Computed values

[HSE06 hybrid DFT] AlNbSe₄I₄ [P1̄]: theoretical band gap = 0.0 eV
[r2SCAN meta-GGA] Ir₃AsS₄ [Cc]: bulk modulus = 178 GPa
[r2SCAN meta-GGA] Ce₄Ni₁₅Al₅ [Amm2]: density = 7.61 g/cm³, energy above competing phases = 25 meV/atom, cohesive energy = 4.78 eV/atom, states at Fermi level = 0.88 per eV per atom
[DFT (PBE)] TaInS₂ [P6̄m2]: formation energy = -0.9 eV per atom
[the Bethe-Salpeter equation (on r²SCAN's bands)] Rb₂NaTlF₆ [Fm3̄m]: binding energy of the lowest singlet exciton by the Bethe-Salpeter equation = 1.917 eV, height of the first bright exciton above the lowest singlet = 388 meV, total oscillator strength of the first bright exciton = 2.29 per nm³, best-polarised oscillator strength of the first bright exciton = 2.3 per nm³, height of the lowest singlet exciton above the lowest triplet = 1225.2 meV
[DFT (PBEsol)] pyrite PtP₂ (remark: without LO-TO splitting): highest zone-center phonon = 494 cm⁻¹
[r2SCAN meta-GGA] AuSnSb [P6₃/mmc]: volume = 25 Å³ per atom
[DFT (PBE)] As₂O₃ [P2₁/c]: density = 3.47 g/cm³, energy above competing phases = 7 meV/atom, cohesive energy = 4.25 eV/atom; vs experiment: As2O3 (cubic, Fd-3m): density = 3.86 g/cm³; As2O3 (phase not stated): cohesive energy = 4.16 eV per atom (heats of formation)
[r²SCAN+rVV10] Ba3P14 [P-3]: density = 3.03 g/cm³, energy above competing phases = 89 meV/atom, cohesive energy = 3.85 eV/atom
[r²SCAN+rVV10] YCuS₂ [P2₁/c]: formation energy = -1.6 eV per atom
[DFT (PBE)] V₂Si₂O₇ [C2/m]: formation energy = -2.4 eV per atom
[r2SCAN meta-GGA] Rb4Ni3RhO8 [Amm2] (remark: the magnetic order is undecided): magnetic moment = 0.0 μB per atom
[r²SCAN+rVV10] CaIr3B4 [P63/m]: spin polarisation of the current, negative for the minority spin = 0.0 %, root-mean-square Fermi velocity = 3.21 10⁵ m/s, lowest plasma frequency of any direction = 1.24 eV, resistivity times mean free path = 25.9 10⁻¹⁶ Ω m², resistivity times mean free path, along the best axis = 10.6 10⁻¹⁶ Ω m², resistivity times mean free path, along the worst axis = 92.5 10⁻¹⁶ Ω m²
[PET-OMat-S (machine-learned potential)] Al₃PN₂ [Cmc2₁]: longitudinal speed of sound in a polycrystal = 9.517 km/s, transverse speed of sound in a polycrystal = 5.624 km/s, elastic Debye temperature = 784.3 K
[r2SCAN meta-GGA] δ-WN [P-6m2]: volume = 10 Å³ per atom; vs experiment: volume = 10.23 Å³/atom (diffraction)
[r2SCAN meta-GGA] northupite (Na₃Mg(CO₃)₂Cl): density = 2.41 g/cm³, energy above competing phases = -7 meV/atom, cohesive energy = 5.02 eV/atom; vs experiment: density = 2.4 g/cm³ (northupite, calculated from unit cell, X-ray)
[r²SCAN+U+rVV10] CrMoCl₆ [R3̄]: density = 3.51 g/cm³
[SCAN] ScGaAlN₃ [I4mm] (remark: doubtful): electron effective mass = 0.31 electron masses
[GFN1-xTB (tight binding)] WMoS4 [P-6m2], -2% uniaxial strain along [11-20] (remark: doubtful: it relaxed to a cell whose proportions differ from the given one's by over 8%): hole mass (harmonic mean over directions) = 0.765 m_e, energy relative to the unstrained cell = 3.845 meV/atom, uniaxial stress, positive in tension = -3.639 GPa
[r2SCAN meta-GGA] rutile GeO₂: density = 6.22 g/cm³, cohesive energy = 5.00 eV/atom; vs experiment: density = 6.239 g/cm³ (α, tetragonal, 293 K), cohesive energy = 340.9 kcal/mol, or 4.928 eV per atom (rutile)
[r2SCAN meta-GGA] V₂IrBe₃ [R3̄m]: phonon-limited resistivity at 300 K = 39 μΩ cm
[DFT (PBEsol)] Al₂NP [Pmc2₁]: electron effective mass = 0.24 electron masses
[DFT (PBE)] TaW₂ [I4/mmm]: magnetic moment = 0.0 μB per atom
[DFT (PBEsol)] Ti2VCN2 [I4mm]: resistivity times mean free path, ρλ (in the basal plane) = 6.303 10⁻¹⁶ Ω m², resistivity times mean free path, ρλ (along c) = 17.15 10⁻¹⁶ Ω m², Poisson's ratio (Hill average) = 0.221, longitudinal speed of sound in a polycrystal = 10.11 km/s, transverse speed of sound in a polycrystal = 6.051 km/s, elastic Debye temperature = 951.9 K